monoclinic Cu2Mg3O12P3 [C2/c] / r²SCAN and HSE06 / high-frequency dielectric constant 2.89 / lattice contribution to the permittivity ε_latt 3.57 / optical refractive index 1.70 / birefringence 0.066 / below-gap reflectance 0.067 / electronic dipole polarizability 20.0 Å³ per formula unit
monoclinic ZrO2 [P21/c], F on O's site next to Ga on Zr's site / HSE06 hybrid DFT (remark: shallow levels aren't counted) / minimum stable charge -2 e
orthorhombic Cu4Hf3Si4 [Immm], (015) facet / r2SCAN meta-GGA / surface energy γ 1.77 J m⁻²
orthorhombic AuCs3I2 [Immm] / r²SCAN+rVV10 / calculated band gap 3.55 eV
monoclinic BiLa2O5 [P2_1/c] / r²SCAN + spin-orbit coupling (remark: The undoped crystal's own electrons and holes change the coefficient by 10 μV/K or more up to 10²⁰ per cm³ at 300 K, up to 10²⁰ at 600 K and up to 10²¹ at 900 K, and the second set's often at heavier doping and lower temperature too. Those values, of which some even have their sign reversed, hang on the gap, and on giving electrons and holes the same relaxation time. r2SCAN usually makes a gap too narrow. HSE06 gives these bands a gap of 0.11 eV) / Seebeck coefficient along the most conductive principal axis at 300 K without doping -24 μV/K / Seebeck coefficient along the most conductive principal axis at 600 K without doping -26 μV/K / Seebeck coefficient along the most conductive principal axis at 900 K without doping -24 μV/K / intrinsic thermopower along the second most conductive direction at 300 K 58 μV/K / intrinsic thermopower along the second most conductive direction at 600 K 70 μV/K / intrinsic thermopower along the second most conductive direction at 900 K 67 μV/K
monoclinic AlPd2Zr2 [C2/c] / r2SCAN meta-GGA / C46 -5.8 GPa
trigonal Ge2O7Rb2Sn2 [P-3m1] / r2SCAN meta-GGA / average QTAIM charge of Rb 0.87 e / average QTAIM charge of Sn 1.34 e / average QTAIM charge of Ge 2.48 e / average QTAIM charge of O -1.34 e
orthorhombic Ca2IrSr [Pnma] / r2SCAN meta-GGA / real part ε_1 of the complex permittivity for 633 nm light -2.9 / imaginary dielectric function ε_2(633 nm) 13
L21 Au2InSc / r2SCAN meta-GGA / T_c assuming an effective Coulomb repulsion μ* of 0.10 2.0 K / T_c assuming an effective Coulomb repulsion μ* of 0.16 0.99 K
tetragonal Cl7Mn2Tl3 [I4/mmm] / r²SCAN+U+rVV10 / m_n* parallel to the (001) plane 0.43 m0
cubic K2LiAlF6 [Fm-3m] / r2SCAN meta-GGA / incompressibility 58 GPa
BaSr2O3 [P-3m1], Sr vacancy / r²SCAN with HSE06 band edges (remark: further charges may be stable) / ZPL of the conduction-band-to-defect transition (initial charge state -1) 2.88 eV / relaxation energy E_rel (electron capture, initial charge -1) 0.92 eV / average phonon energy for electron capture in charge state -1 37 meV / lower bound to the Huang-Rhys S factor for electron capture at a centre in charge state -1 25.0 / classical CC-diagram barrier to nonradiative electron trapping by a defect of charge -1 1.04 eV / photoluminescence peak energy for radiative recombination of a conduction-band electron with the defect in charge state -1 1.96 eV
monoclinic CCPSe [C2] / r²SCAN+rVV10 / average electron effective mass 1.50 m0
HgCdSeS [I212121], (001) surface / r2SCAN meta-GGA / surface energy γ 0.17 J m⁻²
tetragonal PdRh2V [P4/mmm] / r²SCAN + spin-orbit coupling / μ_orb of V (spins ∥ c) -0.006 μ_B / orbital magnetic moment of vanadium with spins along the a axis -0.009 μ_B
monoclinic Nb2RhTe4 [C2/m] / r2SCAN meta-GGA / ω_p 2.39 eV / root-mean-square Fermi velocity 3.46 ×10⁵ m/s / ρλ 31.0 ×10⁻¹⁶ Ω m² / smallest principal plasma frequency 2.31 eV / maximum plasma frequency 2.49 eV / ρλ product along the best axis 26.5 ×10⁻¹⁶ Ω m²
monoclinic F6ISbSe6 [P2/c] / r²SCAN+rVV10 / mean atomic volume 22.9 Å^3/atom; vs measured: volume 23.41 Å³/atom (diffraction)
tetragonal Ba4P2Pd [I-42d], T = 600 K / r²SCAN+rVV10 / lattice thermal conductivity (κ_l) along [100] 0.66 W/(m·K) / lattice thermal conductivity along the b axis 0.66 W/(m·K) / lattice part of the thermal conductivity along c 0.79 W/(m·K)
I4_1/amd HfSiO4(100) covered by P4/mmm TiAl(001) / r²SCAN+rVV10 with HSE06 band edges (remark: this method failed a lab check: a barrier's change between two metals on one substrate) / Schottky barrier to the conduction band 2.28 eV / Schottky barrier to the valence band 5.01 eV
tetragonal NiPd6Ta2 [P4_2/mnm] / r2SCAN meta-GGA / mean atomic volume 14.8 Å^3/atom
rhombohedral CaNi2Y [R3m] / r²SCAN+rVV10 / mean atomic volume 23.6 Å^3/atom
Ba2Zn2Al [C2/m] / r2SCAN meta-GGA / V_zz(Al) -0.36 ×10²¹ V/m² / EFG asymmetry parameter η at the Al site 0.51 / unsigned quadrupole coupling constant (QCC) of Al 1.29 MHz / highest nuclear quadrupole resonance frequency of aluminum 0.371 MHz
brannerite-type magnesium metavanadate [C2/m] / revPBE (remark: it relaxed far from the starting structure) / heat of formation -2.38 eV per atom; vs measured: formation enthalpy -526.19 kcal/mol (298 K)
orthorhombic GeO2Y3 [Immm] / r2SCAN meta-GGA / partial DOS of Y 4d states at E_F per eV and Y atom 0.53 / partial DOS of Ge 4s states at E_F per eV and Ge atom 0.005 / partial DOS of Ge 4p states at E_F per eV and Ge atom 0.36 / partial DOS of O 2p states at E_F per eV and O atom 0.057
C8H8CuN4NaO2Se4 [P21/c] / r²SCAN+rVV10 / unsigned quadrupole coupling constant (QCC) of Cu 39.8 MHz / highest nuclear quadrupole resonance frequency of copper 20.2 MHz / V_zz(O) -14.0 ×10²¹ V/m² / EFG asymmetry parameter η at the O site 0.79 / unsigned quadrupole coupling constant (QCC) of O 8.65 MHz / highest nuclear quadrupole resonance frequency of oxygen 2.37 MHz
spinel magnesium scandium selenide / r2SCAN meta-GGA / shear modulus 24 GPa / Young's modulus 63 GPa
La12In3Sn [P4/mmm] / r2SCAN meta-GGA / partial DOS of La 5d states at E_F per eV and La atom 1.20 / partial DOS of La 4f states at E_F per eV and La atom 0.12 / partial DOS of In 5s states at E_F per eV and In atom 0.009 / partial DOS of In 5p states at E_F per eV and In atom 0.55 / partial DOS of Sn 5s states at E_F per eV and Sn atom 0.008 / partial DOS of Sn 5p states at E_F per eV and Sn atom 0.18
orthorhombic Cl4GaIn [Pnma] / r²SCAN+rVV10 / mean Bader atomic volume of indium 32.2 Å³ / mean Bader atomic volume of gallium 10.7 Å³ / mean Bader atomic volume of chlorine 31.9 Å³
monoclinic Li2N5TaZr2 [C2/m] / r2SCAN meta-GGA / mean atomic volume 11.3 Å^3/atom
Rh3Ag [Cmmm] / r²SCAN+D3(BJ) / heat of formation 0.25 eV per atom
tetragonal Al3FeSc4 [P4/mmm] / Meep, on r²SCAN / wire-grid extinction ratio (ER) at λ = 193 nm 19.0 dB / wire-grid polarizer transmittance at 193 nm 32 %
orthorhombic AlO6Y3 [Cmc2_1], mobile electrons / HSE06 + spin-orbit coupling / highest power factor normalised by the relaxation time at 300 K with a Seebeck coefficient of magnitude no less than 100 microvolts per K 2.9 ×10¹⁰ W/(m K² s)